First-principles data

With r²SCAN+rVV10, we obtain for the TaC(100)/Cu(100) interface an interface separation energy of 2.42 J/m2, a shortest distance across the interface of 1.99 Å and a Φ(film) − Φ(substrate) of -1.03 eV.
With HSE06, we obtain for Ga on Mg's site next to Na on Mg's site in MgO (Fm-3m) a binding energy E_b (energy released on pairing) for Fermi energy at the valence band edge of 0.17 eV, a binding energy E_b (energy released on pairing) for Fermi energy at mid-gap of 0.45 eV, a binding energy E_b (energy released on pairing) for Fermi energy at the conduction band edge of -0.29 eV and a binding energy E_b (energy released on pairing) for neutral defects of 6.08 eV.
Calculations on Pb6S5 (C2/m) with PET-OMat-S (machine-learned potential) yield a bulk modulus B of 37 GPa.
With r²SCAN+rVV10, we obtain for Hf2SbTe2 (P21/m) a shortest Hf–Te distance of 2.85 Å and a shortest Hf–Sb distance of 2.90 Å.
Calculations on Ge3Sb2O9 (P63/m) with r²SCAN+rVV10 yield a percent expansion of the a axis for 1% volume expansion of 0.26 and a per cent change in c-axis length for a unit-cell volume change of 1 per cent of 0.48.
With r²SCAN + spin-orbit coupling, we obtain for conduction electrons in NaCaSiO4H (P21) a max. power factor/τ (T = 300 K) of 2.8 ×10¹⁰ W/(m K² s), a max. power factor/τ (T = 600 K) of 8.0 ×10¹⁰ W/(m K² s) and a max. power factor/τ (T = 900 K) of 14 ×10¹⁰ W/(m K² s).
Calculations on C14H12N2O2 (Pc) with r²SCAN + spin-orbit coupling yield a valence-band spin splitting Δ_v of 0.00 meV and a spin-splitting energy ΔE (CB) of 0.00 meV.
Calculations on RbSe3S (P-1) with r²SCAN+rVV10 yield a S quadrupolar coupling constant C_Q (absolute value) of 32.7 MHz and a highest NQR transition frequency for S of 18.0 MHz.
With r2SCAN, we obtain for Hf2Pt9Cu (P4/mmm) a Hf 5d projected DOS at the Fermi level (states/eV per Hf atom) of 0.29, a Pt 5d projected DOS at the Fermi level (states/eV per Pt atom) of 0.73 and a Cu 3d projected DOS at the Fermi level (states/eV per Cu atom) of 0.49.
Calculations on Al2Co2Si (P-3m1) with r2SCAN yield a phonon energy at which the cumulative resistivity at 77 K reaches 50% of its total of 23 meV.
With r2SCAN, we obtain for LaAu4Si2 (Cmmm) an enthalpy of formation of -0.53 eV/atom.
Calculations on GaMn2CrC (P4/mmm) with r2SCAN yield a zz component of the Cr electric-field-gradient tensor in its principal axis system of -12.9 ×10²¹ V/m², a η_Q(Cr) of 0.16, a Cr quadrupolar coupling constant C_Q (absolute value) of 46.7 MHz, a highest NQR transition frequency for Cr of 23.4 MHz, a zz component of the Mn electric-field-gradient tensor in its principal axis system of -10.8 ×10²¹ V/m² and a η_Q(Mn) of 0.23.
With r2SCAN, we obtain for W4Hf9As (P63/mmc) an enthalpy of formation of -0.28 eV/atom.
Calculations on V_Pt^{0} (next to 4 Au, 4 Pt and 4 Zn) in Zn2AuPt3 (P4/mmm) (24-atom cell, from the pure elements) with optPBE-vdW (remark: doubtful: it includes the strain energy of another functional's geometry) yield a defect formation energy of 0.47 eV.
Calculations on RbCuCrF6 (C2) with HSE06 yield a theoretical smallest direct band-gap energy E_g,dir of 4.19 eV.
With r²SCAN+rVV10, we obtain for GaGeTe3 (Cmc21) an average interband dielectric loss factor ε″ over the 800–2500 nm band of 10.
With r2SCAN, we obtain for RhBiSb (P21/c) a R at λ = 450 nm of 56 %, a R at λ = 550 nm of 55 %, a R at λ = 633 nm of 53 % and a R at λ = 650 nm of 53 %.
Calculations on Ta7W (R-3m) with r2SCAN yield an imaginary part of the interband dielectric function at 0.5 eV of 40, an imaginary part of the interband dielectric function at 0.75 eV of 13, an imaginary part of the interband dielectric function at 1 eV of 7.6, an imaginary part of the interband dielectric function at 1.25 eV of 7.2, an imaginary part of the interband dielectric function at 1.5 eV of 7.6 and an imaginary part of the interband dielectric function at 2 eV of 9.2.
With PET-OMAD-S (machine-learned potential), we obtain for Ti5Si (R32) (at 7.5 GPa) an average volume per atom of 14.8 A^3/atom.
Calculations on CoNiZn2 (Cmmm) with r2SCAN yield a R at λ = 450 nm of 52 %, a R at λ = 550 nm of 58 %, a R at λ = 633 nm of 60 % and a R at λ = 650 nm of 61 %.
Calculations on RuScSr2O6 (C2/m) with r2SCAN yield a density ρ of 5.48 g/cm3, a decomposition energy ΔE_d (compound minus competing phases) of -70 meV atom⁻¹ and an atomization energy per atom of 5.87 eV/atom.
Calculations on Ca2GaRhO5 (Cmc21) (at 600 K) with r2SCAN yield an ω at 50% κ_ph accumulation of 90 cm^-1 and an ω at 90% κ_ph accumulation of 264 cm^-1.
Calculations on Au2ZnGa2 (P63/mmc) with r2SCAN yield a R at λ = 450 nm of 70 %, a R at λ = 550 nm of 65 %, a R at λ = 633 nm of 65 % and a R at λ = 650 nm of 65 %.
With MS-PBEl, we obtain for SrSiN2 (Cmce) an average volume per atom of 14.1 A^3/atom. Experimentally, SrSiN2 (P21/c) has a volume of 13.71 Å³/atom (150 K, diffraction).